DyK₃As₂S₈ in C2/c | r2SCAN+rVV10 (remark: 4f levels left out) | dE_g/dP: -56.3 meV/GPa | calculated volumetric deformation potential of the energy gap: 1.04 eV | calculated logarithmic volume derivative of the minimum direct bandgap: 1.11 eV | bulk modulus B: 18.4 GPa
VIn₂Te₄ in P3̄m1 | r2SCAN+rVV10 | D_calc: 5.69 g/cm3 | formation energy with respect to competing phases: -5 meV/atom | E_coh per atom: 3.38 eV/atom
LaPtSn2Si in I4mm | HISS | lowest q = 0 optical phonon frequency ν_opt (minus sign if imaginary): 72.56 cm-1
LiNbO3-type MgTiO3 in R3c, +2.25% uniaxial strain along [1-100] | HSE06+BSE | binding energy Eb of the lowest-energy direct exciton: 0.893 eV | EX (lowest bright state): 4.476 eV | 589 nm refractive index with excitonic contributions included: 2.291; vs measured: unstrained MgTiO3 (geikielite (hexagonal), R-3): refractive index 2.19 (mean index)
AgSn2GeSe4 in P2/m | r2SCAN | Im ε_inter at ħω = 3 eV: 19 | Im ε_inter at ħω = 5 eV: 5.6
Zr2Co in I4/mcm | HSE06 | electronic density of states near the Fermi level (within about 0.4 eV): 0.729 states/eV per atom | ω_max(Γ) of the simulation cell: 211.9 cm-1
C12H16CdN2O10 in P-1 | r2SCAN+rVV10 | effective electron mass along a direction 16° from [010]: 3.8 m0 | me* (21° from [11̄1]): 8.1 m0 | me* (18° from [101̄]): 20 m0
vanadium disulfide in R3̄m | r2SCAN+rVV10 | Im ε_inter at ħω = 0.5 eV: 29 | Im ε_inter at ħω = 0.75 eV: 22 | Im ε_inter at ħω = 1 eV: 26 | Im ε_inter at ħω = 1.25 eV: 19 | Im ε_inter at ħω = 1.5 eV: 10 | Im ε_inter at ħω = 2 eV: 16
TaP₄S₄Cl₅ in P1̄ | r2SCAN+rVV10 | formation energy relative to the convex hull: 7 meV/atom | E_coh per atom: 3.76 eV/atom | D_calc: 2.88 g/cm3 | formation energy with SOC: -0.806 eV/atom
AlCd₂AgTe₄ in I4̄2m, Te vacancy, under the most favorable growth conditions for the defect | r2SCAN+rVV10 with HSE06 band edges | energy of formation for net charge +2 with the electron chemical potential at the VBM: 1.36 eV | energy of formation for net charge 0 with the electron chemical potential at the VBM: 2.42 eV | energy of formation for net charge -1 with the electron chemical potential at the VBM: 3.93 eV | energy of formation for net charge -2 with the electron chemical potential at the VBM: 5.19 eV | energy of formation for net charge -3 with the electron chemical potential at the VBM: 7.90 eV
CaAsP in Pm, T = 300 K | r2SCAN | median speed of heat-carrying phonons along the highest-κ direction: 2.2 km s⁻¹ | median phonon lifetime (heat-carrying modes, κ_max direction): 5.6 ps
ZrNbCAs in P-3m1 | r2SCAN (remark: metallic, and in good metals electrons carry most of the heat) | K/μ: 1.53 | longitudinal sound velocity vL: 7.00 km s⁻¹ | transverse wave speed cT: 4.14 km s⁻¹ | Debye-averaged speed of sound: 4.59 km s⁻¹ | Debye temperature θD: 550 K | minimum phonon thermal conductivity: 1.4 W/m-K
AlFe₄NbTa₂ in P4/mmm | r2SCAN | rigidity modulus: 91 GPa | tensile modulus: 234 GPa
GaTiRu₂ in P4/mmm | r2SCAN | gallium 4p occupation number per atom: 2.3 | normalized first moment of the occupied Ga 4p projected density of states about EF: -3.40 eV
ZnSn2Sb2 in P3m1 | r2SCAN+rVV10 | ΔHf: 0.06 eV/atom
TaAl in Cmcm | PET-OMAD-S (machine-learned potential) | lowest q = 0 optical phonon frequency ν_opt (minus sign if imaginary): 81.18 cm-1
Cu3B7O13Br in F-43c, at 300 K | r2SCAN | phonon frequency below which 50% of the heat is carried: 96 cm-1 | phonon frequency below which 90% of the heat is carried: 681 cm-1
A15 PbV₃ | mBEEF | volume per atom: 15.5 Å^3/atom; vs measured: volume 15.04 Å³/atom (diffraction)
HfPt₂Si(100) surface in Cmcm, terminated by HfPt2Si over HfPt2Si | r2SCAN | Δz of surface Pt (positive away from the slab center): -0.15 Å | Δz of surface Si (positive away from the slab center): 0.28 Å | Δz of surface Hf (positive away from the slab center): -0.28 Å
AgPdZn₃ in C2/c | PET-OMAD-S (machine-learned potential) | lowest q = 0 optical phonon frequency ν_opt (minus sign if imaginary): 31.31 cm-1
silicon carbide in Ima2 | HSE06 | net spin moment: 0.00 μ_B/atom
La2Pd3ZnSb4 in P-4m2 | r2SCAN | average QTAIM charge of La: 1.59 e | average QTAIM charge of Pd: -0.75 e | average QTAIM charge of Zn: 0.21 e | average QTAIM charge of Sb: -0.29 e
tin(IV) sulfide in P6₃/mmc | HSE06+D3(BJ) | calculated VBM–CBM gap: 0.99 eV; vs measured: SnS2 (berndtite, P-3m1): band gap 2.1 eV
BiPd₂Sr₂ in Immm | r2SCAN+rVV10 | average QTAIM charge of Sr: 1.35 e | average QTAIM charge of Pd: -0.96 e | average QTAIM charge of Bi: -0.78 e